First-principles data

With r²SCAN, harmonic, at constant volume, we obtain for SiN in Cmc21, orthorhombic a constant-volume heat capacity at 298 K (r2SCAN, harmonic approximation) of 28.4 J/(mol K).
Calculations on antifluorite Li2Te with LDA yield a linear CTE α_avg (300 K) of 22.41 ppm/K, an overall Grueneisen parameter (T = 300 K) of 1.163, a constant-pressure heat capacity at 300 K of 68.25 J/(mol K) and an entropy at 298.15 K of 87.00 J/(mol K).
With PBEsol, harmonic, at constant volume, we obtain for tetragonal InTlTe2 in I4/mcm, tetragonal (element: Tl) a constant-volume heat capacity at 298 K (PBEsol, harmonic approximation) of 98.0 J/(mol K).
With PBEsol, quasi-harmonic to first order, at constant pressure, we obtain for rock-salt SnSb a PBEsol specific heat at constant pressure at 300 K of 51.2 J/(mol K).
With harmonic phonons (r²SCAN+U, with PBEsol+U's Born charges), we obtain for Li5VOF5 in P4/mmm a first phononic bandgap edge ratio f_upper/f_lower from r2SCAN+U (1 when there is no gap) of 1, a zero-point vibrational energy (ZPVE) calculated with r2SCAN+U of 58.4 meV per atom, a lattice vibrational entropy at 298 K from r²SCAN+U harmonic phonons of 230 J/(mol K) and a vibrational heat capacity Cv at 298 K from r2SCAN+U harmonic phonons of 245 J/(mol K).
With PBEsol, harmonic, we obtain for BiTaS2 in P63/mmc (element: Bi) an edge ratio ν_high/ν_low of the lowest-frequency vibrational band gap calculated with PBEsol (1 if no gap opens) of 1.86, a PBEsol zero-point energy of 38.3 meV per atom, a phonon entropy at 298 K calculated with the PBEsol functional of 132.4 J/(mol K), a constant-volume heat capacity at 298 K (PBEsol, harmonic approximation) of 89.6 J/(mol K) and an average Bi vibrational frequency (PBEsol) of 59 cm⁻¹.
With PBEsol, harmonic, we obtain for TiLaLiO4 in I-4, tetragonal an edge ratio ν_high/ν_low of the lowest-frequency vibrational band gap calculated with PBEsol (1 if no gap opens) of 1.13, a PBEsol zero-point energy of 67.2 meV per atom and a phonon entropy at 298 K calculated with the PBEsol functional of 141.4 J/(mol K).
Calculations on full-Heusler SnNi2Hf with PBEsol yield a lowest zone-center optical phonon frequency (negative if imaginary) of 118.0 cm⁻¹, a linear CTE α_avg (300 K) of 12.82 ppm/K, an overall Grueneisen parameter (T = 300 K) of 2.429, a constant-pressure heat capacity at 300 K of 100.36 J/(mol K) and an entropy at 298.15 K of 156.92 J/(mol K).
With PBEsol, we obtain for Pd2SrP2 in I4/mmm, tetragonal a lowest zone-center optical phonon frequency (negative if imaginary) of 90.09 cm⁻¹, a linear CTE α_avg (300 K) of 15.23 ppm/K, an overall Grueneisen parameter (T = 300 K) of 2.368, a constant-pressure heat capacity at 300 K of 121.65 J/(mol K) and an entropy at 298.15 K of 172.55 J/(mol K).
With a learned potential, quasi-harmonic to first order, at constant pressure, on a structure that the potential relaxed and DFT didn't, we obtain for Al4Zn4YP8 in P-3m1, trigonal a constant-pressure heat capacity at 300 K from a machine-learning potential of 371 J/(mol K).
With PBEsol, we obtain for MoP in P-6m2, hexagonal (under 8 GPa pressure) an entropy at 298.15 K of 39.08 J/(mol K).
With PBEsol, harmonic, at constant volume, we obtain for CuAc2RbTeSe3 in Cmcm, orthorhombic a constant-volume heat capacity at 298 K (PBEsol, harmonic approximation) of 195.2 J/(mol K).
Calculations on rock-salt TaC with PBEsol yield a linear CTE α_avg (300 K) of 5.320 ppm/K, an overall Grueneisen parameter (T = 300 K) of 1.976, a constant-pressure heat capacity at 300 K of 37.28 J/(mol K) and an entropy at 298.15 K of 41.46 J/(mol K). Experimentally, it has a linear thermal expansion coefficient of 6.5 10⁻⁶/K (ceramic, 298 to 1273 K), a heat capacity of 8.79 cal/(mol K) (298 K) and a standard entropy of 10.11 cal/(mol K) (298 K).
Calculations on CaPtAs in I41md with PET-OMAD, quasi-harmonic to first order, at constant pressure (on a structure that the potential relaxed and DFT didn't) yield a constant-pressure heat capacity at 300 K from a machine-learning potential of 73.8 J/(mol K).
With PBEsol, we obtain for KF in Fm-3m, cubic a linear CTE α_avg (300 K) of 32.62 ppm/K, an overall Grueneisen parameter (T = 300 K) of 1.586, a constant-pressure heat capacity at 300 K of 49.40 J/(mol K) and an entropy at 298.15 K of 66.38 J/(mol K). Experimentally, it has a linear thermal expansion coefficient of 30 10⁻⁶/K, a Grüneisen parameter of 1.45 (298 K, thermal expansion), a heat capacity of 50 J/(mol K) (298 K) and a standard entropy of 66.6 J/(mol K) (298.15 K, evaluated compilation).
With PBEsol, we obtain for NaCl-type BaO (under 6 GPa pressure) a constant-pressure heat capacity at 300 K of 46.92 J/(mol K) and an entropy at 298.15 K of 69.10 J/(mol K). In experiments on BaO (Fm-3m) at ambient pressure, the heat capacity is 45.31 J/(mol K) (298 K) and the standard entropy is 70.43 J/(mol K).
Calculations on Ni4GdB4 in P42/n, tetragonal with a learned potential, quasi-harmonic to first order, at constant pressure, on a structure that the potential relaxed and DFT didn't yield a constant-pressure heat capacity at 300 K from a machine-learning potential of 178.2 J/(mol K).
With r²SCAN, harmonic, we obtain for Cs2W3O9(TeO3) in P63 (element: Te) an upper bound over lower bound of the lowest forbidden phonon frequency range (DFT-r2SCAN, 1 if there is none) of 1.02, a r2SCAN zero-point vibrational energy of 65.0 meV per atom, a vibrational entropy S_vib at 298 K (r2SCAN) of 443 J/(mol K), a mean vibration frequency of tellurium atoms with the r²SCAN meta-GGA of 193 cm⁻¹, a mean force constant of Te (r2SCAN) of 481 N/m and a 1D u_rms(Te) at 0 K (r2SCAN) of 0.034 Å.
With PET-OMAD-S (machine-learned potential), we obtain for AlIn2N3 in P3m1, trigonal an entropy at 298.15 K of 115.44 J/(mol K).
Calculations on RuO2 in Pa-3 with PBEsol+DMFT at 600 K yield a magnetic-ion contribution to the states at the poorer edge of the DMFT gap (0 if there is no gap or a wide band sets it) of 0.0 % and an electronic heat capacity coefficient by DMFT of 9.3 mJ/(mol K²). Measurements on RuO2 (P42/mnm) find a Sommerfeld coefficient of 5.13 mJ/(mol K²) (from 1.1 to 10 K, from the heat capacity, on a single crystal).
With PBEsol, we obtain for Heusler AlRu2Nb a lowest zone-center optical phonon frequency (negative if imaginary) of 203.2 cm⁻¹, a linear CTE α_avg (300 K) of 6.070 ppm/K, an overall Grueneisen parameter (T = 300 K) of 1.748, a constant-pressure heat capacity at 300 K of 91.32 J/(mol K) and an entropy at 298.15 K of 103.16 J/(mol K).
With r²SCAN, quasi-harmonic to first order, at constant pressure, with the electrons' part, if any, we obtain for WReAl in P4/nmm a heat capacity at constant pressure at 300 K (r2SCAN) of 68.7 J/(mol K).
Calculations on PtLaSi3 in I4mm, tetragonal with PBEsol, harmonic, at constant volume yield a constant-volume heat capacity at 298 K (PBEsol, harmonic approximation) of 112.5 J/(mol K).
Calculations on CoCuAl2 in Fm-3m with PET-OMAD-S (machine-learned potential) yield a lowest zone-center optical phonon frequency (negative if imaginary) of 147.0 cm⁻¹, a linear CTE α_avg (300 K) of 14.28 ppm/K, an overall Grueneisen parameter (T = 300 K) of 2.118, a constant-pressure heat capacity at 300 K of 92.08 J/(mol K) and an entropy at 298.15 K of 108.76 J/(mol K).
Calculations on Rh3La2Si5 in Ibam, orthorhombic with r²SCAN, quasi-harmonic to first order, at constant pressure, with the electrons' part, if any yield a heat capacity at constant pressure at 300 K (r2SCAN) of 234 J/(mol K).
Calculations on Bi2Ag3K2Rb in R-3m, rhombohedral (element: Rb) with r²SCAN, harmonic, at constant volume yield a constant-volume heat capacity at 298 K (r2SCAN, harmonic approximation) of 196.8 J/(mol K).
With r²SCAN+rVV10, harmonic, at constant volume, we obtain for Sn14Ag3Rb3Sb6 in Pm-3, cubic (element: Rb) a constant-volume heat capacity at 298 K (r2SCAN, harmonic approximation) of 632 J/(mol K).
Calculations on PdNa2Te in Cmcm, orthorhombic (element: Na) with PET-OMAD, harmonic (on a structure that the potential relaxed and DFT didn't) yield an ω_upper/ω_lower of the lowest phonon gap (MLIP, 1 if none) of 1, a ZPE (MLIP) of 21.8 meV per atom, a vibrational entropy at 298 K from a machine-learning potential of 171.2 J/(mol K), a constant-volume heat capacity CV at 298 K (MLIP, harmonic approximation) of 96.8 J/(mol K), a Na-projected average phonon frequency ⟨ω⟩ (ML potential) of 133 cm⁻¹ and an rms displacement of Na along one axis at 298 K from a machine-learned potential of 0.176 Å.
With PBEsol, we obtain for rock-salt ZrC in Fm-3m a linear CTE α_avg (300 K) of 5.399 ppm/K, an overall Grueneisen parameter (T = 300 K) of 1.561, a constant-pressure heat capacity at 300 K of 37.92 J/(mol K) and an entropy at 298.15 K of 33.00 J/(mol K). In experiments on ZrC (Fm-3m), the linear thermal expansion coefficient is 6.6 10⁻⁶/K (NaCl type, 283 to 773 K), the heat capacity is 38 J/(mol K) and the standard entropy is 33.32 J/(mol K) (298 K).
With r²SCAN, harmonic, we obtain for Cu2Li3SbO6 in C2/c, monoclinic an upper bound over lower bound of the lowest forbidden phonon frequency range (DFT-r2SCAN, 1 if there is none) of 1, a r2SCAN zero-point vibrational energy of 64.6 meV per atom and a vibrational entropy S_vib at 298 K (r2SCAN) of 226 J/(mol K).
Calculations on Mo3Ta in Cmmm, orthorhombic with PET-OMAD-S (machine-learned potential) yield a lowest zone-center optical phonon frequency (negative if imaginary) of 96.38 cm⁻¹, a linear CTE α_avg (300 K) of 5.338 ppm/K, an overall Grueneisen parameter (T = 300 K) of 1.561, a constant-pressure heat capacity at 300 K of 94.40 J/(mol K) and an entropy at 298.15 K of 123.00 J/(mol K).
With PBEsol, we obtain for KI in Fm-3m a linear CTE α_avg (300 K) of 41.02 ppm/K, an overall Grueneisen parameter (T = 300 K) of 1.584, a constant-pressure heat capacity at 300 K of 52.16 J/(mol K) and an entropy at 298.15 K of 106.76 J/(mol K). In experiments on it, the linear thermal expansion coefficient is 42.6 10⁻⁶/K (313 K), the Grüneisen parameter is 1.63 (298 K, thermal expansion), the heat capacity is 52.93 J/(mol K) (298 K) and the standard entropy is 106.32 J/(mol K) (298.15 K).